{"compound": "B1 ScN", "method": "HSE06", "formation energy [eV/atom]": -2.07, "observed": "formation enthalpy = -284.5 kJ/mol (single crystal, 298 K)"}
{"compound": "Y2Ti3MoO12", "space_group": "P-1", "method": "HSE06", "calculated band gap [eV]": 3.95}
{"compound": "AlSb", "system": "uniaxial strain ε = +1.5% along [110]", "method": "PBEsol", "longitudinal speed of sound in a polycrystal [km/s]": 4.655, "transverse speed of sound in a polycrystal [km/s]": 2.630, "elastic Debye temperature [K]": 282.3, "observed": "unstrained AlSb (F-43m): longitudinal speed of sound = 4.91 km/s, transverse speed of sound = 2.84 km/s, Debye temperature = 292 K"}
{"compound": "Cs2CuNbSe4", "space_group": "Fddd", "method": "r2SCAN+rVV10", "bulk modulus [GPa]": 20}
{"compound": "rock-salt LaSb", "space_group": "Fm-3m", "method": "r2SCAN", "formation energy [eV/atom]": -1.54, "observed": "formation enthalpy = -261.1 kJ/mol (300 K, direct-reaction isoperibol calorimetry)"}
{"compound": "Li7Mn2O9", "space_group": "Cm", "method": "r2SCAN+U", "density [g/cm³]": 3.43, "energy above competing phases [meV/atom]": 138, "states at Fermi level [per eV per atom]": 0.32}
{"compound": "Hf5Sn2Te2S10", "space_group": "C2/m", "method": "r2SCAN+rVV10", "density [g/cm³]": 5.96, "energy above competing phases [meV/atom]": 62, "cohesive energy [eV/atom]": 5.43}
{"compound": "InAlN2", "space_group": "R-3m", "system": "+2% biaxial strain parallel to (0001)", "method": "PBE", "volume [Å³/atom]": 11.2}
{"compound": "Ag3CuF6", "space_group": "I4/m", "method": "r2SCAN", "largest atomic moment [μB]": 1.05, "magnetisation [T]": 0.00, "lead of parallel spins over the best other order [meV per magnetic atom]": -31}
{"compound": "CuAu-ordered AlGaAs2", "space_group": "P-4m2", "system": "uniaxial strain ε = -1% along [100]", "method": "r2SCAN", "calculated smallest direct gap [eV]": 1.523}
{"compound": "L10 PdAu", "space_group": "P4/mmm", "method": "LDA", "volume [Å³/atom]": 15.5}
{"compound": "NaLiPtSb", "space_group": "F-43m", "method": "r2SCAN+rVV10", "volume [Å³/atom]": 17.3}
{"compound": "Sr2Hg2FeO5", "space_group": "R-3m", "method": "r2SCAN+U", "density [g/cm³]": 6.51, "energy above competing phases [meV/atom]": 71}
{"compound": "rhombohedral BaTiO3", "system": "uniaxial ε_[0001] = +3%, ε⊥ = 0", "method": "HSE06", "calculated band gap [eV]": 4.01, "observed": "unstrained BaTiO3 (tetragonal, P4mm): band gap = 3.3 eV"}
{"compound": "SbGaSe2S", "system": "two-dimensional structure, parallel-stacked bilayer, Se on top of Se", "method": "r2SCAN+rVV10", "remark": "doubtful: it includes the strain energy of another functional's geometry", "binding energy of the two layers [J/m²]": 0.267}
{"compound": "Pb(IO3)2", "space_group": "C2/c", "method": "PBE", "calculated least direct gap [eV]": 2.88}